compound	symmetry	case	theory	remark	result	measured
trigonal Ba2MnO6Sn	P-3m1, no. 164	-	r2SCAN	-	maximum local spin moment 2.896 Bohr magnetons	-
TiSiC2	R3m	+1% uniaxial strain along [1-100]	PBEsol	-	longitudinal sound velocity vl (polycrystalline) 8.763 km/s; vt (polycrystal) 4.300 km/s; θD from the mean sound velocity 634.5 K	-
tetragonal CLi2N2	I4/mmm, no. 139	+1% uniaxial strain along [001]	PBE	-	harmonic average of the effective mass of holes over crystal directions 1.169 m_e; elastic strain energy 0.343 meV atom⁻¹; applied uniaxial stress (σ > 0 for tension) 0.959 GPa	-
CuInO2	R-3m	on the lattice of CuRhO2	PBEsol	doubtful	harmonic average of the effective mass of holes over crystal directions 1.831 m_e	-
alpha-AlF3	R-3c, no. 167	-1.5% biaxial strain in the (0001) plane	PBEsol	-	relative change in the (0001) interplanar spacing 0.532 %	-
1T-Se2Ti	P-3m1, no. 164	2D sheet, 3 layers	PBE+D3(BJ)	-	energy of cleavage 0.61 J/m2	-
hawleyite (CdS)	-	-	r2SCAN	-	calculated Eg (direct) 1.604 eV	band gap = 2.42 eV (sphalerite, 298 K)
SeBr4	I4/mmm	-	r2SCAN+D4	-	E_f 0.04 eV per atom	SeBr4 (phase not stated): formation enthalpy = -70 kJ/mol (298.15 K)
orthorhombic BaO3Zr	Imma, no. 74	-	r2SCAN+rVV10	-	calculated band gap 3.76 eV	BaO3Zr (cubic perovskite, Pm-3m): band gap = 5.3 eV
ThRh3B2	P6/mmm	-	r2SCAN+rVV10	the magnetic order is undecided	largest site-resolved magnetic moment 0.12 Bohr magnetons; μ_0M_s 0.04 T; modulus of the electron spin polarization P(EF) 10 %; ferromagnetic stabilization energy relative to the lowest competing magnetic order 0.0 meV per magnetic atom	-
tetragonal Cd2HgSeTe2	I-4m2, no. 119	-	PET-OMat-S (machine-learned potential)	-	bulk modulus B 37 GPa	-
tetragonal Bi5La3O8Te4	P4mm, no. 99	-	r2SCAN+D4	-	density 8.37 g/cm3; E_compound − E_competing phases 39 meV atom⁻¹	-
hexagonal AsNb2P	P-6m2, no. 187	-	r2SCAN	doubtful	ρab (phonon-limited, 300 K) 41.74 μΩ·cm; c-axis electron-phonon resistivity at room temperature 15.70 μΩ·cm; λe-ph 0.090; electronic mean free path ℓ at room temperature 18.67 nm	-
Cs2ThO3	C2/m	-	HSE06	-	calculated band gap 4.38 eV	-
monoclinic P2S6Zn2	C2/m, no. 12	-	TASK	-	calculated Eg^dir − Eg (TASK) 0.10 eV	-
tetragonal STeZn2	P-4m2, no. 115	+3.6% biaxial strain in the (001) plane, other dimensions held	TASK	-	electron effective mass m* 0.20 m_e	-
stannite Cu2SiTe4Zn	-	-	r2SCAN	-	highest hole effective mass in any crystal direction 0.44 m_e; m*_DOS,h 0.98 m_e; energy separation to the next band at the valence band maximum 0.00 eV; smallest separation ΔE_min to the next band for near-edge hole states 0.00 eV; conduction-band complexity factor 2.0	-
rhombohedral H3LiO5S	R3, no. 146	-	PBEsol	-	density 1.68 g/cm3	-
tetragonal Cr3GeN	P-421m, no. 113	double counting: fixed, kelvin: 600	PBEsol+DMFT at 600 K with a fixed double counting	-	magnetic-ion contribution to the states at the poorer edge of the DMFT gap (0 if there is no gap or a wide band sets it) 0.0 %	-
tetragonal Nb3Zr	P4/nmm, no. 129	-	r2SCAN	-	density 7.94 g/cm3; E_compound − E_competing phases 32 meV atom⁻¹; E_coh per atom 6.21 eV per atom; Fermi-level density of states 1.50 per eV per atom	-
rock-salt RbF	Fm-3m	at 1 GPa	LDA	-	harmonic average of the effective mass of holes over crystal directions 2.101 m_e	-
tetragonal SiTeTi	P4/nmm, no. 129	-	rev-vdW-DF2	-	density 5.70 g/cm3; E_compound − E_competing phases 3 meV atom⁻¹; Fermi-level density of states 0.31 per eV per atom	-
hexagonal FeSn3Zr5	P63/mcm, no. 193	-	r2SCAN	-	E_f -0.54 eV per atom	-
hexagonal Be3Fe	P63/mmc, no. 194	-	r2SCAN	-	volume 8.6 Å³ per atom	-
MoSe2O7	P1	-	r2SCAN+rVV10	-	density 4.31 g/cm3; E_coh per atom 4.38 eV per atom	-
tetragonal TaW3	P42/mmc, no. 131	-	PBE	-	E_f 0.05 eV per atom	-
orthorhombic Mg2Pt5Zn3	Pmmm, no. 47	-	r2SCAN	-	r2SCAN square-wire resistivity ρ (w = 8 nm, T = 300 K) 11.4 μΩ·cm	-
perovskite F3KMg	Pm-3m, no. 221	+0.8% biaxial strain in the (001) plane	GW (G0W0@PBE)	-	calculated Eg (direct) 11.62 eV	-
trigonal S	P3121, no. 152	-	PBE	-	volume 34.8 Å³ per atom	S (Fddd): volume = 25.52 Å³/atom (diffraction)
Au3O	P63/m	-	r2SCAN	-	volume 15.9 Å³ per atom	-
rhombohedral Au2Ni3Zr	R3m, no. 160	-	r2SCAN	-	bulk modulus B 191 GPa	-
fluorite CaF2	-	-	LDA	-	calculated Eg (direct) 7.697 eV	smallest direct gap = 12.1 eV (far-UV reflectance)